Simulation summary

| compound | space group | case | method | remark | result | measured |
|---|---|---|---|---|---|---|
| rhombohedral titanous fluoride | - | - | HSEsol | - | magnetic moment 0.2 μB per atom | - |
| As2 Hf6 V1 | P-62m, No. 189 | - | DFT (r2SCAN) | - | V-site Vzz 0.69 ×10²¹ V/m²; vanadium electric field gradient (EFG) asymmetry parameter 0.00; magnitude of the V quadrupole coupling constant 0.869 MHz; highest V NQR frequency 0.186 MHz; As-site Vzz -0.49 ×10²¹ V/m²; arsenic electric field gradient (EFG) asymmetry parameter 0.00 | - |
| Co1 F5 Sr1 | C2/c, No. 15 | - | r2SCAN+U | - | average net Bader charge per Sr atom 1.75 e; average net Bader charge per Co atom 2.01 e; average net Bader charge per F atom -0.75 e | - |
| Fe5 Sc4 Zr1 | P4/mmm, No. 123 | - | DFT (LDA) | - | magnetic moment 0.2 μB per atom | - |
| Zn4B6O13 | I-43m | O vacancy, site 24g at 0.14 0.14 0.42 | r2SCAN with HSE06 band edges | further charges may be stable | ZPL for capture of a valence-band hole (initial charge state 0) 3.43 eV; reorganisation energy λ for hole capture by a centre of charge 0 1.87 eV; mean energy of the phonons coupled to hole capture by a centre of charge 0 77 meV; lower-bound estimate of the Huang–Rhys parameter S for hole trapping in charge state 0 24.2; classical barrier ΔEb for non-radiative hole capture in the 0 charge state 0.32 eV; luminescence peak if a centre of charge 0 captures a hole radiatively 1.55 eV | - |
| Cs1 K1 O3 Sn2 | C2, No. 5 | lattice fixed to that of CsKPb2O3 | RS-DDH | - | calculated band-gap energy 2.8 eV | - |
| Al35 As18 Mo1 P18 | Pm, No. 6 | - | r2SCANh | - | ΔEf -0.7 eV atom⁻¹ | - |
| Pm-3m PaIr3(100) on P4/nmm LaCuOS(001) | - | - | r2SCAN+rVV10 | - | shortest film–substrate distance 2.47 angstrom; dipole-induced potential shift at the interface 0.304 eV | - |
| Mo1 S4 W1 | P-3m1, No. 164 | point defect F(S), Wyckoff position 2d (1/3, 2/3, 0.31) | r2SCAN+rVV10 with HSE06 band edges | - | (0/-) thermodynamic transition level above the valence band edge 1.26 eV; (0/-) thermodynamic transition level below the conduction band edge 0.09 eV | - |
| Al7 Ba2 Zn1 | P-4m2, No. 115 | - | hybrid DFT (HSE06) | doubtful | DOS within ~0.2 eV of EF 0.245 states/eV per atom | - |
| LaCoN3 | C2/m | - | hybrid DFT (HSE06) | - | phonon thermal conductivity in the direction of highest conductivity at 300 K from HSE06 Boltzmann transport calculations 3.41 W/m·K | - |
| WRhAl | P3112 | - | DFT (PBEsol) | - | ΔEf -0.2 eV atom⁻¹ | - |
| Cr1 Na1 O4 Ti1 | Imma, No. 74 | - | r2SCAN + SOC | - | chromium orbital moment m_orb for S ∥ a -0.026 Bohr magnetons; Cr orbital moment for magnetization along the b axis -0.023 Bohr magnetons | - |
| sodium pentafluorotellurate(IV) | Pnma, No. 62 | - | r2SCAN+rVV10 | - | V/N 15 Å3/atom | volume 15.44 Å³/atom (diffraction) |
| Li1 Nb1 O6 Sc2 | R3, No. 146 | +3% biaxial strain parallel to (0001) | DFT (PBEsol) | - | softest optical mode frequency at q = 0 (negative if unstable) 149.2 1/cm | - |
| C14H10N4O3 | P-1, No. 2 | - | r2SCAN+rVV10 | - | energy spacing of the two uppermost valence bands 0.18 eV | - |
| Ca1 Ir1 O6 Sr2 | I4/m, No. 87 | - | DFT (r2SCAN) | - | Sr-site Vzz -7.39 ×10²¹ V/m²; strontium electric field gradient (EFG) asymmetry parameter 0.00; magnitude of the Sr quadrupole coupling constant 54.5 MHz; highest Sr NQR frequency 9.08 MHz; Ca-site Vzz -0.079 ×10²¹ V/m²; calcium electric field gradient (EFG) asymmetry parameter 0.00 | - |
| Be1 Ge1 Li2 Se4 | I-4, No. 82 | lattice fixed to that of Li2BeSiSe4 | DFT (PBEsol) | without LO-TO splitting | highest-frequency Γ mode without LO–TO splitting 512 1/cm | - |
| Br1 Co1 Se1 | Pmmn, No. 59 | point defect V(Co)^×, supercell of 24 atoms | r2SCAN+rVV10 | - | mean outward displacement of first-shell atoms from the defect site 0.048 angstrom; displacement d_max of the most displaced host atom 0.089 angstrom | - |
| Al5 Ni2 Zr1 | I4/mmm, No. 139 | - | DFT (r2SCAN) | - | αa (300 K) 11.4 ×10⁻⁶ K⁻¹; linear thermal expansion coefficient αb at 300 K 11.4 ×10⁻⁶ K⁻¹; αc(300 K) 9.0 ×10⁻⁶ K⁻¹ | - |
| Ag3 La3 Zn1 | C2/m, No. 12 | - | DFT (r2SCAN) | - | μ_0M_s 0.035 T; spin polarization at the Fermi level 2 % | - |
| RbCuPuS3 | Cmcm | - | r2SCAN+rVV10 | - | energy above the hull (EAH) 0.0 meV atom⁻¹; cohesive energy 4.49 eV atom⁻¹; calculated density 5.57 g/cm3; DFT+SOC formation energy -1.515 eV atom⁻¹ | - |
| AgTiNbO5 | Cm | - | DFT (r2SCAN) | - | V/N 12 Å3/atom | - |
| N1 Pt1 Ta1 V2 | P4/mmm, No. 123 | - | DFT (r2SCAN) | - | plasma frequency ωp 3.70 eV; rms Fermi velocity ⟨v_F²⟩^(1/2) 4.49 ×10⁵ m/s; bulk resistivity × electron mean free path 17.0 ×10⁻¹⁶ Ω m²; smallest principal plasma frequency 3.00 eV; maximum plasma frequency 4.01 eV; product of bulk resistivity and mean free path (ρ0λ) along the optimal axis 15.2 ×10⁻¹⁶ Ω m² | - |